[HSE06 hybrid DFT] a-Al25Hf12.5O62.5, vanadium incorporated on the Hf site (remark: this method missed its lab check; a learned potential made the glass; often inside a band): standard deviation over sites of the vertical charge transition level above the VBM, charge -1 to -2 = 0.20 eV
[GGA-PBEsol] ordered Sn0.5Si0.5O2 (space group Cc) (remark: doubtful): hole eff. mass (directional harmonic avg.) = 3.799 m_e
[r2SCAN+rVV10] Cu9Ni4Sc11 (space group P4/mmm): modulus of rigidity (G) = 44 GPa, E-modulus = 118 GPa
[r2SCAN meta-GGA] Ga3Rh2Sr4 (space group C2/m): small-sphere absorption in water over the 400–700 nm range = 26 μm²/μm³, small-sphere absorption in water over the 700–1350 nm range = 7.1 μm²/μm³
[HSE06 hybrid DFT] Ba2LaNbO6 (space group C2/m) (remark: doubtful): hole eff. mass (directional harmonic avg.) = 2.801 m_e
[r2SCAN meta-GGA] Sr2Pd2Pt2P3 (space group I-4m2): modulus of rigidity (G) = 49.0 GPa, E-modulus = 129 GPa, Poisson coefficient = 0.32, ρ = 8.50 g cm⁻³, K = 118 GPa, universal anisotropy = 0.06
[r2SCAN meta-GGA] AlHfNiRu (space group F-43m): unscreened Drude plasma frequency ħω_p = 4.36 eV, ħω of the lowest plasmon = 16.00 eV, αs (opaque sample) = 50 %, daylight transmission at 10 nm thickness = 32 %, avg. Im ε_inter for λ from 800 to 2500 nm = 26
[r2SCAN meta-GGA] Ga2RuSc6 (space group P-62m): magnetization = 0.030 T, degree of spin polarisation at the Fermi energy = 16 %
[GGA-PBEsol] alpha-lithium oxide, H incorporated on the O sublattice, sublattice concentration 1/16 (remark: doubtful: the moment doesn't fit the electron count, so bands are partly filled on this k-mesh): net spin magnetisation per cell = 0.790 Bohr magnetons, maximum local spin moment = 0.022 Bohr magnetons
[GAM] InKSi (space group P-6m2) (remark: without LO-TO splitting): ω_max(Γ) = 318 cm-1
[r2SCAN meta-GGA] AgIn2Sr (space group R-3m): ⟨q_Bader⟩(Sr) = 1.39 e, ⟨q_Bader⟩(Ag) = -0.56 e, ⟨q_Bader⟩(In) = -0.41 e
[r2SCAN meta-GGA] Cr2FeSe4(1 0 0) surface (space group C2/m), outermost layer Cr, subsurface Se: m_loc of the uppermost Cr sites = 2.85 Bohr magnetons, m_loc of the uppermost Fe sites = 3.52 Bohr magnetons
[r2SCAN+rVV10] ordered CdTe0.75Se0.25(0 0 1) surface (space group Pmm2), outermost layer a half layer of Cd, subsurface TeSe and, on the other side, outermost layer a half layer of Cd, subsurface 2 Te: average surface energy = 0.47 J/m2, half the trace of the mean surface stress tensor (tensile positive) = 0.1 N/m
[r2SCAN meta-GGA] Pt4SnGe (space group C2/c): NN Pt–Ge separation = 2.45 Å, NN Pt–Sn separation = 2.63 Å
[r2SCAN+rVV10] KPo2Sb (space group C2/c): ⟨q_Bader⟩(K) = 0.77 e, ⟨q_Bader⟩(Sb) = 0.35 e, ⟨q_Bader⟩(Po) = -0.56 e
[r2SCAN meta-GGA] Mg2Ga6Ge (space group Immm): occupation n_4s per Ga atom = 1.3, centre of gravity of the occupied Ga 4s states with respect to the Fermi energy = -5.67 eV, occupation n_4p per Ga atom = 2.1, centre of gravity of the occupied Ga 4p states with respect to the Fermi energy = -4.18 eV, occupation n_4s per Ge atom = 1.6, centre of gravity of the occupied Ge 4s states with respect to the Fermi energy = -7.94 eV
[r2SCAN meta-GGA] AsO5ScSr (space group C2/c): elastic stiffness C44 = 23.3 GPa, elastic stiffness C55 = 59.5 GPa, elastic stiffness C66 = 37.7 GPa, elastic stiffness C15 = 28.4 GPa, elastic stiffness C25 = -0.4 GPa, elastic stiffness C35 = -21.6 GPa
[r2SCAN+rVV10] bilayer with BiTeCl on top of SnS2: interlayer binding energy = 10.12 meV/Å², vdW gap width = 3.32 Å
[r2SCAN+rVV10] BaS3Te (space group Pnma), 300 K: κL along a = 0.80 W m-1 K-1, κL,b = 0.72 W m-1 K-1, lattice thermal conductivity along [001] = 0.71 W m-1 K-1
[r2SCAN meta-GGA] SSb4Sc5(0 0 1) surface (space group I4/mmm), film 14.2 angstroms in thickness: work function Φ = 4.0 eV
[r2SCAN meta-GGA] Gd2Zn17 (space group R-3m): width of the hyperbolic region = 0.00 eV, avg. Im ε_inter for λ from 800 to 2500 nm = 49
[r2SCAN shifted to the HSE06 gap+SOC] BaBiFS2 (space group P4/nmm): computed absorption onset relative to the band gap = 0.01 eV, ideal solar cell efficiency for a 0.5 μm thick absorber with direct absorption only = 26.5 %
[r2SCAN meta-GGA] Au6Bi2Ge (space group P-3m1): ε2^inter(0.5 eV) = 64, ε2^inter(0.75 eV) = 72, ε2^inter(1 eV) = 48, ε2^inter(1.25 eV) = 35, ε2^inter(1.5 eV) = 33, ε2^inter(2 eV) = 27
[GGA-PBEsol] In2NiY (space group Cmcm): cell volume per atom = 20 Å³ per atom; vs observed: volume = 20.52 Å³/atom (diffraction)